The (0001) surface of ScRu2 (P63/mmc) (ending in Sc over 3 Ru) was studied in r2SCAN meta-GGA, where its WF equals 2.4 eV.
CaMgVO4F (C2/c) was studied in r2SCAN meta-GGA, where its shortest V–O bond length equals 1.70 Å, its shortest Mg–F bond length equals 1.92 Å and its shortest Ca–F bond length equals 2.25 Å.
Ag2GaBSe4 (I-4) was studied in r2SCAN meta-GGA, where its bulk modulus K equals 66 GPa.
Y8Sn3BiTe4 (R-3m) was studied in r²SCAN+rVV10, where its color coordinate L* equals 68, its CIE a* equals 0.00, its b* value equals 4 and its colour coordinate C* (CIELAB) equals 4.
Within r²SCAN + spin-orbit coupling, La2Co3NiAs4 (P-4m2) is found to have an orbital moment μL of Ni for spins parallel to the c axis of 0.029 μ_B and an orbital moment per Ni atom (M ∥ a) of 0.010 μ_B.
Within r²SCAN+U, Sr2CoTaO6 (Fm-3m) (at 300 K) is found to have a cubic anharmonic force as a percentage of the harmonic force at classical thermal displacements of 13, a four-phonon scattering as a percentage of all scattering of heat-carrying phonons of 18 and a coherence contribution to lattice thermal conductivity in percent of 8.
Within r²SCAN+rVV10 shifted to the HSE06 gap, NaAg5Cl12 (P-1) is found to have a calculated energy difference ΔE (absorption onset minus band gap) of 0.02 eV, a direct absorption edge (α = 10 μm⁻¹) of 0.68 eV, an optical absorption coefficient for vertical transitions at a wavelength of 589 nm of 16 per μm and a theoretical maximum power conversion efficiency of a 0.5 μm thick solar cell from direct absorption of 21.3 %.
Within r2SCAN meta-GGA, Ba2AgZn3Ge4 (P-4m2) is found to have a color coordinate L* of 74, a CIE a* of 1, a b* value of -4 and a colour coordinate C* (CIELAB) of 4.
Within r2SCAN meta-GGA, CuGaSiSe4 (I-4) is found to have an elastic tensor component C16 of -0.4 GPa.
Zr2TiPt (P4/mmm) (on the lattice of Zr2TiNi) was studied in PBEsol+DMFT, where its maximum dynamically screened moment of a d shell in the paramagnetic state equals 0.163 μ_B, its largest equal-time local magnetic moment of any d shell equals 1.651 μ_B and its m*/m_band equals 1.069.
Within r2SCAN meta-GGA, Y2Rh6Si (Fm-3m) is found to have a real permittivity ε′ at 633 nm of 8.5 and a dielectric loss factor ε″ at 633 nm wavelength of 30.
Mg3ScAg4 (P4/mmm) was studied in WC, where its average DOS within approximately ±0.2 eV of the Fermi level equals 0.477 states/eV per atom.
Within HSE06 hybrid DFT, Sr2SeCl2 (R-3m) is found to have a calculated band gap of 4.4 eV.
Within r²SCAN+rVV10, Tl2YAcS4 (P2/m) is found to have a mh* (3° from c*) of 0.25 m_0, a hole effective mass along the b axis of 0.58 m_0 and an effective hole mass along a direction 3° from the a axis of 0.60 m_0.
MnBeZn2O4 (I-42m) (on the lattice of MgBeZn2O4) was studied in HSE06 hybrid DFT, where its min. optical phonon freq. at Γ (imag. as negative) equals 146.7 cm⁻¹.
A tin substitutional on bismuth in Bi4In2S9 (P-3c1) (site 4d at 1/3 2/3 0.02, in the growth that favours it most) was studied in r²SCAN+rVV10 with HSE06 band edges, where its formation energy (charge +1, Fermi level at VBM) equals -0.21 eV and its formation energy (charge -1, Fermi level at VBM) equals 1.12 eV.
Within r2SCAN meta-GGA, Y3Mg3PdPtCu (P-6) is found to have an intraband plasma frequency of 3.59 eV, a vF,rms of 3.72 ×10⁵ m/s, a ρλ of 15.9 ×10⁻¹⁶ Ω m², an ωp,min of 2.79 eV, a maximum plasma frequency of 4.81 eV and a figure of merit ρλ along the optimal transport axis of 8.83 ×10⁻¹⁶ Ω m².
zinc-blende CdTe (F-43m) (+2% biaxial strain in the (110) plane, other dimensions held) was studied in DFT (PBEsol), where its E_strained − E_unstrained equals 7.668 meV/atom and its average in-plane stress (tensile positive) equals 1.723 GPa.
Within r2SCAN meta-GGA, CsPu3F9 (Amm2) is found to have a convex hull distance ΔE_hull of 118 meV/atom, an E_coh of 5.18 eV per atom, a density of 5.95 g/cm³ and a DFT+SOC formation energy of -3.738 eV per atom.
In experiments on CdAl2O4 (Fd-3m), the formation enthalpy is -1917 kJ/mol (298 K, Kubaschewski's thermochemical tables). Within MACE-MPA-0 (machine-learned potential), spinel CdAl2O4 is found to have a formation energy of -2.6 eV per atom.
face-centered cubic Zr was studied in r2SCAN meta-GGA, where its imaginary part of the interband dielectric function at 3 eV equals 16 and its imaginary part of the interband dielectric function at 5 eV equals 6.6.
Within r2SCAN meta-GGA, orthorhombic AgNbO3 (Pbcm) is found to have an EFG Vzz (Nb) of 3.56 ×10²¹ V/m², an electric field gradient asymmetry η at the niobium nucleus of 0.94, an absolute value of eQV_zz/h at the niobium nucleus of 27.5 MHz and a highest Nb NQR frequency of 4.25 MHz.
Mg15In4Sn (P4/mmm) was studied in r2SCAN meta-GGA, where its absorption cross section per particle volume (C_abs/V) for a small sphere immersed in water, 400 to 700 nm equals 7.9 μm²/μm³ and its absorption cross section per particle volume (C_abs/V) for a small sphere immersed in water, 700 to 1350 nm equals 2.2 μm²/μm³.
LiTbO2 (Pnma) was studied in r2SCAN meta-GGA, where its avg. Bader vol. (Li) equals 3.1 Å^3, its avg. Bader vol. (Tb) equals 14.1 Å^3 and its avg. Bader vol. (O) equals 16.5 Å^3.